Computed values

Crystal  Space group  Case  Functional  Remark  Result  experiment
Rb3NbO8  I-42m  -  LDA  doubtful  hole mass (harmonic mean over directions) 3.518 m_e  -
AgBI4  Cc  -  r²SCAN  -  density 4.45 g/cm³; energy above competing phases 37 meV/atom; cohesive energy 2.48 eV/atom  -
manganic fluoride  P6/mmm  -  r²SCAN+U  -  density 3.02 g/cm³; energy above competing phases 33 meV/atom; states at Fermi level 0.16 per eV per atom  MnF3 (triclinic, distorted rhombohedral, P-1): density 3.66 g/cm³ (powder, X-ray diffraction)
alpha-quartz SiO2  P3121  +1% biaxial strain in the (0001) plane  GGA-PBEsol  -  lowest optical phonon at the zone centre (negative if imaginary) 115.3 cm⁻¹; lattice thermal conductivity across the c axis at 300 K 3.462 W/(m K)  unstrained SiO2 (P3221): thermal conductivity 6.21 W/(m K) (in the basal plane, 300 K, TPRC recommended value from measurements)
α-Sr2CrO4  I4/mmm  u: 8.0, double counting: following, kelvin: 600  PBEsol+DMFT at 600 K with U = 8 eV, paramagnetic  -  paramagnet's gap by DMFT 0.0 eV; paramagnet's largest lasting local moment along one axis by DMFT 1.9 μB; largest instantaneous local moment along one axis by DMFT 2.32 μB  Sr2CrO4 (I4/mmm): band gap 0.3 eV (film, in-plane optical conductivity)
rock-salt silver monochloride  -  -  HSE  -  calculated least direct gap 4.53 eV  smallest direct gap 5.1 eV (roughly, at an unstated temperature, from the absorption edge)
beta-tricalcium dinitride  -  -  r²SCAN  -  magnetic moment 0.00 μB per atom  -
AlB2-type niobium diboride  P6/mmm  -  rev-vdW-DF2  -  volume 9.2 Å³ per atom  -